DFT results

* diamond cubic silicon, In_Si-Pt_Si associate: hybrid DFT (HSE06) (remark: shallow levels aren't counted) max. stable charge state 1 e, lowest stable net charge -1 e
* SrPt2AlSi (I-4m2): DFT (r2SCAN) occupation n_5d per Pt atom 9.1, occupied Pt 5d band centre relative to EF -3.93 eV, occupation n_3p per Al atom 2.2, occupied Al 3p band centre relative to EF -3.87 eV, occupation n_3p per Si atom 2.9, occupied Si 3p band centre relative to EF -4.03 eV
* Li₄TiIrO₆ (C2, no. 5): r2SCAN shifted to the HSE06 gap n(589 nm) at 35° from the a axis 2.26, refractive index at 589 nm at 20° to the c axis 1.97, refractive index n at 38° from [010] (λ = 589 nm) 2.10
* Co2O3 (R-3c), element: O, hole: whole: r2SCAN, with a whole hole O K-edge energy at the first inflection point (full core hole) 530.6 eV, position of the first O K-edge XANES peak (full core hole) 531.1 eV, O K-edge XANES first-peak cross section (full core hole) 1.555 Mb, position of the most intense feature in the oxygen K-edge spectrum calculated with a full 1s hole 531.1 eV
* Mg₂CdZnS₄ (Pmn2₁, no. 31), temperature: 300, mass of: Mg, mass: 88.9: Boltzmann equation in r2SCAN, with Mg's mass set to 88.9 coherence fraction κC/(κP + κC) at 300 K from r2SCAN BTE calculations with one element's mass modified 1.02 %, relative weight of four-phonon processes in the scattering of heat-conducting phonons at 300 K after changing the mass of one atomic species (r2SCAN Boltzmann transport) 17.9 %, Λ50 at 300 K (phonon BTE, r2SCAN, mass of one element changed) 172.7 nm, lattice thermal conductivity along the a axis at 300 K from the Boltzmann transport equation in r2SCAN with the atomic mass of one element changed 12.93 W/(m K), phonon thermal conductivity along the b axis at T = 300 K from r²SCAN Boltzmann transport calculations with the mass of one atomic species modified 11.35 W/(m K), phonon thermal conductivity in the c direction at 300 K from the BTE with r2SCAN force constants and one element assigned a different mass 12.13 W/(m K)
* Pd₅B₂/InGaP₂(001): r2SCAN with HSE06 band edges (remark: this method failed its lab check) n-type barrier height 0.91 eV, p-type barrier height 0.82 eV
* BiRuO₄ (Pc, no. 7): r2SCAN and PBEsol+U (remark: signs depend on the cell's orientation) piezoelectric strain constant d11 19.9 pC/N, piezoelectric strain constant d12 -5.8 pC/N, piezoelectric strain constant d13 -6.3 pC/N, piezoelectric strain constant d15 13.2 pC/N, piezoelectric strain constant d24 23.1 pC/N, piezoelectric strain constant d26 91.5 pC/N
* K2NHS2O7 (P21/c): hybrid DFT (HSE06) calculated minimum direct band gap 7.35 eV, calculated band gap with SOC 7.35 eV
* LaTe2 (P4/nmm), (100) surface, ending in half a plane of LaTe2 over LaTe2: r2SCAN+rVV10 outward relaxation of surface La atoms relative to the slab center -0.42 Å
* Rb3Cu3As2 (R-3m): hybrid DFT (HSE06) calculated minimum direct band gap 2.09 eV, calculated band gap with SOC 2.08 eV
* orthorhombic AgInS2, Tb on Ag's site, in the growth that favours it most: r2SCAN with HSE06 band edges (remark: further charges may be stable) E_f(q = +2, EF = E_VBM) -0.50 eV, E_f(q = +1, EF = E_VBM) 1.01 eV, E_f(q = 0, EF = E_VBM) 2.59 eV
* La₆NiSb₂ (P6̄2m, no. 189): r2SCAN+rVV10 ΔHf -0.76 eV/atom
* PdNi₂Ga (P4/mmm, no. 123), biaxial ε∥ = +1.6%, (110) plane: hybrid DFT (HSE06) (remark: doubtful: it relaxed to a cell whose proportions differ from the given one's by over 8%) calculated bandgap energy 0.00 eV
* Hg₂As₃P (Cm, no. 8): Boltzmann equation in r2SCAN+rVV10 (remark: without scattering by electrons; metallic, and in good metals electrons carry most of the heat; the lattice part leaves out scattering by electrons, so may be too high) κL,max/κL,min at 300 K (r2SCAN, BTE) 7.32, smallest principal value of the lattice thermal conductivity tensor at 300 K from the Boltzmann transport equation with r²SCAN 1.30 W/(m K), BTE-calculated mean phonon thermal conductivity κph at 300 K using the r²SCAN functional 6.10 W/(m K)
* AlSiTe (R-3m): r2SCAN+rVV10 one-dimensional rms displacement of Al atoms at 298 K 0.107 Å, one-dimensional rms displacement of Si atoms at 298 K 0.095 Å, one-dimensional rms displacement of Te atoms at 298 K 0.105 Å
* barium monosilicide (Cmcm, no. 63): DFT (r2SCAN) volume-normalised absorption cross-section of a small spherical particle in water over 400–700 nm 12 μm²/μm³, volume-normalised absorption cross-section of a small spherical particle in water over 700–1350 nm 5.6 μm²/μm³
* Ruddlesden-Popper Ba2ZrO4 (I4/mmm), Ni on Zr's site, in the growth that favours it most: r2SCAN with HSE06 band edges (remark: further charges may be stable) E_f(q = -1, EF = E_VBM) 2.60 eV, E_f(q = -2, EF = E_VBM) 4.76 eV, E_f(q = -3, EF = E_VBM) 9.91 eV
* AgCuIn2Te4 (I-42m), holes: HSE06 + spin-orbit coupling Seebeck coefficient S at T = 600 K and doping concentration 1e+18 cm⁻³ 516 μV K⁻¹, Seebeck coefficient S at T = 600 K and doping concentration 1e+19 cm⁻³ 337 μV K⁻¹, Seebeck coefficient S at T = 600 K and doping concentration 1e+20 cm⁻³ 159 μV K⁻¹, Seebeck coefficient S at T = 600 K and doping concentration 1e+21 cm⁻³ 55 μV K⁻¹
* Rb₂MnCrS₄ (Fddd, no. 70): r2SCAN+rVV10 dE_g/dP -67.7 meV/GPa, calculated bandgap volume deformation potential αV 1.35 eV, calculated dE_g^dir/d ln V 1.28 eV, normalized volume derivative of the magnetic moment, (V/M)(dM/dV) 0.22, bulk modulus (K) 20.0 GPa
* NaSbP₂S₆ (P2₁/c, no. 14): DFT (r2SCAN) E_above_hull 0.0 meV per atom, cohesive energy per atom 3.34 eV/atom, mass density 2.86 g/cc, heat of formation with spin-orbit effects included -0.526 eV/atom
* Mg3FeSi2O8 (Pmc21): r2SCAN+U nearest-neighbour Si–O distance 1.61 Å, nearest-neighbour Mg–O distance 2.05 Å, nearest-neighbour Fe–O distance 2.07 Å
* SrAuScTe3 (P21/m), holes: HSE06 + spin-orbit coupling Seebeck coefficient S at T = 600 K and doping concentration 1e+18 cm⁻³ 459 μV K⁻¹, Seebeck coefficient S at T = 600 K and doping concentration 1e+19 cm⁻³ 275 μV K⁻¹, Seebeck coefficient S at T = 600 K and doping concentration 1e+20 cm⁻³ 117 μV K⁻¹, Seebeck coefficient S at T = 600 K and doping concentration 1e+21 cm⁻³ 39 μV K⁻¹
* ScZn₁₂ (I4/mmm, no. 139): DFT (r2SCAN) calculated bandgap energy 0.00 eV
* K2PtF4Cl2 (I4/mmm): DFT (PBEsol) (remark: without LO-TO splitting) maximum zone-center phonon frequency (no LO-TO splitting) 562 1/cm
* Ba₂MgAsP (Cmc2₁, no. 36): r2SCAN+rVV10 dE_g/dP -19.8 meV/GPa, calculated bandgap volume deformation potential αV 0.80 eV, bulk modulus (K) 40.3 GPa
* NaPaBrCl4 (C2/m): r2SCAN+rVV10 occupation n_6d per Pa atom 2.1, occupation n_5f per Pa atom 1.8, occupied Pa 5f band centre relative to the VBM -1.50 eV, occupation n_4p per Br atom 5.2, occupied Br 4p band centre relative to the VBM -3.71 eV, occupation n_3p per Cl atom 5.4
* Sc₃Cu₂Ga (P3̄m1, no. 164): DFT (r2SCAN) ρλ along the worst axis 14.8 ×10⁻¹⁶ Ω m²
* C10H16N6S (P-1): r2SCAN+rVV10 ΔHf -0.03 eV/atom
* Ca₅AuZn₄ (P4/mmm, no. 123): DFT (r2SCAN) ρλ along the worst axis 13.1 ×10⁻¹⁶ Ω m²
* KCuSbCl₆ (P1, no. 1): r2SCAN+rVV10 shifted to the HSE06 gap n(0) 1.93, high-frequency dielectric constant ε∞ 3.72, index of refraction n for 589 nm light 2.03, static electronic birefringence 0.152, birefringence Δn at 589 nm 0.221, photon energy at which the direct absorption coefficient reaches 1 μm⁻¹ 2.42 eV
* wurtzite boron phosphide, ε_[112̄0] = +2%, uniaxial: DFT (r2SCAN) V/N 11.8 A^3/atom; vs observed: unstrained BP (F-43m): volume = 11.77 Å³/atom (diffraction)
* Rb3Cu2CoF9 (C2): r2SCAN+U occupation n_2p per F atom 5.8, occupied F 2p band centre relative to the VBM -3.24 eV